rock-salt CaSe
functional: LDA
bulk modulus B$_0$: 57 GPa
measured: bulk modulus = 51 GPa

LiPt2Ga (I4/mmm)
functional: r²SCAN
bulk modulus B$_0$: 170 GPa

Ir$_2$Ni (P4/mmm)
functional: r²SCAN
bulk modulus B$_0$: 324 GPa

Ba$_3$CdO$_4$ (Pm-3m)
functional: PET-OMAD-S (machine-learned potential)
bulk modulus B$_0$: 77 GPa

LaZn$_2$ (Imma)
functional: GGA-PBE
bulk modulus B$_0$: 51 GPa

CaP$_2$Ru$_2$ (I4/mmm)
functional: PET-OMAD-S (machine-learned potential)
bulk modulus B$_0$: 113 GPa

GaHSiSr (P3m1)
functional: GGA-PBEsol
bulk modulus B$_0$: 56 GPa

Li$_2$NiO$_4$Sn (P2/m)
functional: r²SCAN+U
bulk modulus B$_0$: 118 GPa

Ag$_2$AuIn (P-6m2)
functional: r²SCAN
bulk modulus B$_0$: 90 GPa

CN$_3$Zr$_4$ (Pm-3m)
functional: PET-OMAD-S (machine-learned potential)
bulk modulus B$_0$: 232 GPa

B2 CoGa (Pm-3m)
functional: GGA-PBEsol
bulk modulus B$_0$: 201 GPa

CMgN$_2$Ti$_2$ (P-3m1)
functional: r²SCAN
bulk modulus B$_0$: 230 GPa

Ir3Pd (Pm-3m)
functional: GGA-PBEsol
bulk modulus B$_0$: 339 GPa

Eu2Co3RuP4 (C222)
functional: r²SCAN
bulk modulus B$_0$: 93 GPa

hexagonal B$_2$Nb
functional: GGA-PBEsol
bulk modulus B$_0$: 303 GPa

hexagonal Cl$_3$La
functional: GGA-PBE
bulk modulus B$_0$: 32 GPa
measured: bulk modulus = 30.1 GPa

cubic CNb
functional: GGA-PBE
bulk modulus B$_0$: 302 GPa
measured: bulk modulus = 281 GPa (powder, synchrotron X-ray diffraction in a diamond anvil cell to 38 GPa)

AgCuSn$_2$ (P-3m1)
functional: GGA-PBEsol
bulk modulus B$_0$: 81 GPa

Mg$_2$Na (Cmcm)
functional: PET-OMAD-S (machine-learned potential)
bulk modulus B$_0$: 22 GPa

OsSi$_2$Tb (Cmcm), spin-restricted
functional: GGA-PBE
bulk modulus B$_0$: 132 GPa

rock-salt RbH (Fm-3m)
functional: GGA-PBE
bulk modulus B$_0$: 11 GPa
measured: bulk modulus = 10 GPa (powder, high-pressure X-ray diffraction)

SrLa4Ti4O15 (P3c1)
functional: r²SCAN
bulk modulus B$_0$: 163 GPa

Ga$_4$Ni$_3$Pt (R3)
functional: r²SCAN
bulk modulus B$_0$: 169 GPa

CSi$_3$ (R3m)
functional: GGA-PBEsol
bulk modulus B$_0$: 109 GPa